At the r2SCAN+rVV10 level, LaYBi (space group P4/nmm, tetragonal) shows a J_s of 0.012 T and a spin polarisation at the Fermi level of -43 %.

At the r2SCAN+U level, Ba4Sn3VO12 (space group I4/mmm, tetragonal) shows a J_s of 0.043 T.

At the r²SCAN level, Co5Ni2Ga (space group Amm2, orthorhombic) shows a J_s of 1.29 T and a spin polarisation at the Fermi level of -66 %.

According to r²SCAN, Ag2MgF5 (space group Pbcn) has a J_s of 0.10 T and a spin polarisation at the Fermi level of -100 %.

According to r²SCAN, Na6Cu9(PO4)8 (space group P-1) has a J_s of 0.019 T.

At the r²SCAN level, EuInF6 (space group Fm-3m, cubic) shows a J_s of 0.44 T.

According to r2SCAN+rVV10, Cs2MnVS4 (space group Fddd) has a J_s of 0.19 T.

At the r²SCAN level, LiCuP3O9 (space group P-1, triclinic) shows a J_s of 0.069 T.

At the r²SCAN level, Th3P4-type Pa3As4 shows a J_s of 0.21 T and a spin polarisation at the Fermi level of 87 %.

According to r2SCAN+rVV10, CsZnCrSe3 (space group P21/m, monoclinic) has a J_s of 0.22 T.

At the r²SCAN level, TiCu4Sn (space group F-43m, cubic) shows a J_s of 0.26 T and a spin polarisation at the Fermi level of 86 %.

At the r²SCAN level, Y5InGa2 (space group I4/mcm, tetragonal) shows a J_s of 0.069 T and a spin polarisation at the Fermi level of 23 %.

At the r2SCAN+rVV10 level, Na3CeY2Se6 (space group C2/m) shows a J_s of 0.037 T.

According to r²SCAN, CaCu5-type YFe5 (space group P6/mmm) has a J_s of 1.58 T and a spin polarisation at the Fermi level of -65 %.

At the r²SCAN level, La3Ir3O11 (space group Pn-3) shows a J_s of 0.028 T and a spin polarisation at the Fermi level of 41 %.

At the r2SCAN+rVV10 level, K2LaCeS4 (space group P2/m, monoclinic) shows a J_s of 0.051 T.

Experiment gives Fe2NiAl (F-43m) a saturation moment per atom of 1.115 μB (inverse Heusler, Hg2CuTi type, SQUID magnetometry). At the r²SCAN level, XA-type Fe2NiAl shows a J_s of 1.27 T and a spin polarisation at the Fermi level of 25 %.

According to r²SCAN, Gd3AmS6 (space group P21/m) has a J_s of 0.29 T.

At the r²SCAN level, LaYCo10 (space group Pmmm) shows a J_s of 1.06 T and a spin polarisation at the Fermi level of -62 %.

At the r²SCAN level, Ta2Ru3Rh3 (space group Pmmm, orthorhombic) shows a J_s of 0.025 T and a spin polarisation at the Fermi level of -3 %.

According to r²SCAN, CrMn2Ru (space group P4/mmm, tetragonal) has a J_s of 0.87 T and a spin polarisation at the Fermi level of 62 %.

According to r²SCAN, CrAl10 (space group Fd-3m, cubic) has a J_s of 0.073 T and a spin polarisation at the Fermi level of 15 %.

At the r2SCAN+rVV10 level, KTlTaCl6 (space group P-31c, trigonal) shows a J_s of 0.043 T.

According to r2SCAN+rVV10, C8H14Cl4CuN4S2 (space group P-1, triclinic) has a J_s of 0.029 T.

At the r2SCAN+rVV10 level, Tl3La2CeTe6 (space group C2/m, monoclinic) shows a J_s of 0.026 T.

According to r2SCAN+U+rVV10, TlRhVCl6 (space group P312) has a J_s of 0.15 T.

In experiments on YCo3 (R-3m), the net moment is 0.45 μB/atom (by vibrating-sample magnetometry, on a powder). According to r²SCAN, YCo3 (space group Cmcm, orthorhombic) has a J_s of 0.83 T and a spin polarisation at the Fermi level of -36 %.

According to r²SCAN, ScCoP (space group P21/m, monoclinic) has a J_s of 0.22 T and a spin polarisation at the Fermi level of -41 %.

According to r2SCAN+rVV10, Tl3RhPa2Se6 (space group C2/m, monoclinic) has a J_s of 0.066 T and a spin polarisation at the Fermi level of 49 %.

At the r²SCAN level, Fe2Ni8Cu (space group C2/m, monoclinic) shows a J_s of 1.11 T and a spin polarisation at the Fermi level of -66 %.

At the r²SCAN level, La4Pd2O (space group I4/mmm, tetragonal) shows a J_s of 0.020 T and a spin polarisation at the Fermi level of 10 %.

According to r2SCAN+U, Sr2FeTiO6 (space group P4/mmm, tetragonal) has a J_s of 0.40 T.